## MoAl5 contact to AlGaN2 (0001)
r²SCAN results
specific interface energy γi: 1.23 J/m²

## orthorhombic TlCuNpSe3 (space group #63)
r2SCAN+rVV10 results
electron DOS effective mass: 4.5 m_0
effective density of states for electrons at T = 300 K: 2.4e+20 cm^-3
E(next same-spin CB) − E(lowest CB): 0.00 eV
hole mass: 1.1 m_0
density-of-states mass md* for holes: 1.0 m_0
effective DOS Nv (T = 300 K): 2.6e+19 cm^-3

## rhombohedral S
PBE+D3 results
average volume per atom: 22 Å³/atom
observed: volume 24.10 Å³/atom (diffraction)

## CaMgMo2N6 (space group P1)
r²SCAN results
hole effective mass mh* harmonically averaged over directions: 1.161 m_0

## CaIrGe (space group Pnma)
r²SCAN results
ρλ figure of merit along the worst transport axis: 31.0 ×10⁻¹⁶ Ω m²

## monoclinic SrSnS2 (space group #14)
r2SCAN+rVV10 results
rms atomic displacement of strontium per Cartesian direction at 0 K: 0.046 Å
rms atomic displacement of tin per Cartesian direction at 0 K: 0.043 Å
rms atomic displacement of sulfur per Cartesian direction at 0 K: 0.055 Å

## monoclinic La2NiAu (space group #11)
r²SCAN results
imaginary part of the dielectric constant due to interband transitions at 3 eV: 12
imaginary part of the dielectric constant due to interband transitions at 5 eV: 5.1

## hexagonal WB2 (0001)/cubic MgAu (111)
r2SCAN+rVV10 results
work of interfacial separation: 3.03 J/m²
shortest interatomic distance across the interface: 2.69 Å
contact potential difference V_CPD: 0.54 eV

## tetragonal La3AcCu2O8 (space group #99)
r²SCAN results
E_above_hull: 11 meV atom⁻¹
atomization energy per atom: 6.13 eV/atom
ρ_calc: 7.25 g/cc
E_form (SOC): -2.852 eV/atom

## monoclinic NaSbH2Cl8 (space group #12)
r2SCAN+rVV10 results
E_above_hull: 5 meV atom⁻¹
atomization energy per atom: 2.64 eV/atom
ρ_calc: 2.50 g/cc
E_form (SOC): -1.043 eV/atom

## Sc3Rh2In (space group P4/mmm)
r²SCAN results
Rh-site Vzz: 3.13 ×10²¹ V/m²
EFG asymmetry (Rh): 0.00
In-site Vzz: -8.41 ×10²¹ V/m²
EFG asymmetry (In): 0.00
absolute value of the nuclear quadrupole coupling constant of indium: 157 MHz
frequency of the uppermost In NQR line: 26.2 MHz

## C49-TiSi2 contact to InP (001)
r²SCAN results
specific interface energy γi: 0.51 J/m²

## tetragonal CeGdZn2As2O2 (space group #99)
r2SCAN shifted to the HSE06 gap results
calculated onset–gap separation (E_onset − E_gap): 0.01 eV
direct absorption edge (α = 10 μm⁻¹): 3.63 eV
direct absorption coefficient at 589 nm: 0.79 per μm
maximum theoretical PV efficiency for a 0.5-micrometer-thick absorber (direct absorption only): 24.5 %

## rhombohedral TlYbS2 (space group #166)
r²SCAN results
remark: may be too low, without LO-TO splitting
highest phonon frequency ω_max: 252 cm⁻¹

## triclinic ordered CuIn0.5Al0.5Se1.5S0.5 (space group #1), conduction electrons
HSE06+SOC results
S (600 K, doping 1e+18 cm⁻³): -350 μV K⁻¹
S (600 K, doping 1e+19 cm⁻³): -167 μV K⁻¹
S (600 K, doping 1e+20 cm⁻³): -53 μV K⁻¹

## tetragonal EuZnAsF (space group #129)
r2SCAN shifted to the HSE06 gap results
n(E ⊥ c) at 589 nm: 3.05
refractive index nc at 589 nm: 2.92